DFT results

* BaSi2O2N2 (#36): r²SCAN Ba-site Vzz 11.1 ×10²¹ V/m², ηQ(Ba) 0.63, absolute value of the nuclear quadrupole coupling constant of barium 63.1 MHz, highest Ba NQR frequency 33.6 MHz, Si-site Vzz -2.00 ×10²¹ V/m², ηQ(Si) 0.45
* Im-3m Ta(110) on Ia-3 Dy2O3(110): r²SCAN+rVV10 (remark: this method failed a lab check: work of separation) work of separation (WoS) 1.79 J/m²
* Pd8In2Te (P4/mmm): r²SCAN ρλ figure of merit along the worst transport axis 31.8 ×10⁻¹⁶ Ω m²
* Ti4GeAs7 (#6): r²SCAN centroid of the occupied As 4s PDOS (EF = 0) -11.22 eV, As 4p electron count per atom (filled states) 3.5, centroid of the occupied As 4p PDOS (EF = 0) -3.69 eV
* CaRuGa5 (P4/mmm): r²SCAN enthalpy of formation -0.36 eV per atom
* BaCuO2 (#194): r²SCAN+U magnetic moment 0.00 μB per atom
* Mg2ZnO3 (#36), electron carriers: r²SCAN with spin–orbit coupling thermopower S with 1e+18 carriers/cm³ at 900 K -498 uV/K, thermopower S with 1e+19 carriers/cm³ at 900 K -303 uV/K, thermopower S with 1e+20 carriers/cm³ at 900 K -129 uV/K
* Be3ZnS3Te (Pm): r²SCAN mean first-shell distance at the Be site 2.201 Å
* NbFeNi (#28): MACE-MPA-0 (machine-learned potential) mean atomic volume 13.2 Å^3/atom
* CaPt4P6 (#15): r²SCAN average net Bader charge per Ca atom 1.47 e, average net Bader charge per Pt atom -0.40 e, average net Bader charge per P atom 0.02 e
* RbMnVI6 (C2): r²SCAN+U+rVV10 conduction-band effective mass 2° off the bc-plane normal 3.3 mₑ, b-axis electron effective mass 6.3 mₑ, electron effective mass in a direction tilted 2 degrees from the c axis 41 mₑ
* EuRu2As2, (101)-oriented film, roughly 8 angstroms thick: r²SCAN density of states N(E) averaged over approximately EF ± 0.2 eV 1.024 states/eV per atom, spin polarisation of the electronic states near the Fermi level 41.05 %, largest local magnetic moment (spin contribution) 6.483 μB
* Pr2Ni12P7 (#174): r²SCAN shear modulus 76.9 GPa, tensile modulus 201 GPa, Poisson's ratio (μ) 0.31, crystal density 7.51 g/cm^3, B 173 GPa, universal elastic anisotropy index 0.03
* Cs2KCr2Cl7 (#139): r²SCAN+U+rVV10 shortest Cr–Cl bond length 2.45 Å, shortest K–Cl bond length 3.43 Å, shortest Cs–Cl bond length 3.47 Å
* M'-type YTaO4: rVV10 calculated energy gap 3.97 eV [experiment: band gap = 5.1 eV (powder, absorption edge and luminescence excitation)]
* C10H16Li4N2O10 (#2): r²SCAN+rVV10 electron DOS effective mass 14 mₑ, effective DOS Nc (T = 300 K) 1.3e+21 cm^-3, CB1–CB2 separation 0.08 eV, hole effective mass mh* 16 mₑ, effective hole mass for density of states calculations 13 mₑ, hole effective density of states (Nv) at 300 K 1.2e+21 cm^-3
* Sr4Pt3Ga (Pmm2): r²SCAN interband ε2 at 3 eV 7.5, interband ε2 at 5 eV 4.1
* TaIrZn (#63): r²SCAN plasma frequency ωp 4.25 eV, √⟨v_F²⟩ 5.08 ×10⁵ m/s, ρ0 × λ 14.8 ×10⁻¹⁶ Ω m², minimum unscreened plasma frequency 3.96 eV, maximum Drude plasma frequency 4.40 eV, figure of merit ρλ along the optimal transport axis 12.9 ×10⁻¹⁶ Ω m²
* VNi12Zn3 (P4/mmm): r²SCAN V-site Vzz 0.37 ×10²¹ V/m², ηQ(V) 0.00, absolute value of the nuclear quadrupole coupling constant of vanadium 0.462 MHz, highest V NQR frequency 0.099 MHz
* Co5Ru (#38): r²SCAN plasma frequency ωp 5.01 eV, √⟨v_F²⟩ 3.71 ×10⁵ m/s, ρ0 × λ 8.57 ×10⁻¹⁶ Ω m², minimum unscreened plasma frequency 4.49 eV, maximum Drude plasma frequency 5.81 eV, figure of merit ρλ along the optimal transport axis 6.94 ×10⁻¹⁶ Ω m²
* Pd9Zn2Bi (#123): r²SCAN intensity reflection coefficient at 450 nm 64 %, intensity reflection coefficient at 550 nm 65 %, intensity reflection coefficient at 633 nm 65 %, intensity reflection coefficient at 650 nm 66 %
* Zr21S8 (I4/m): r²SCAN enthalpy of formation -1.02 eV per atom
* NdCrGe3 (P63/mmc): r²SCAN real permittivity ε′ at 633 nm 12, optical dielectric constant (imaginary part, 633 nm) 27
* PdAg5 (#65), (100) plane strained biaxially by +0.8%: r²SCAN (remark: without LO-TO splitting) highest-frequency Γ mode without LO–TO splitting 170 cm-1